Ionization energy
- No: 639 kJ/mol
- Lr: 479 kJ/mol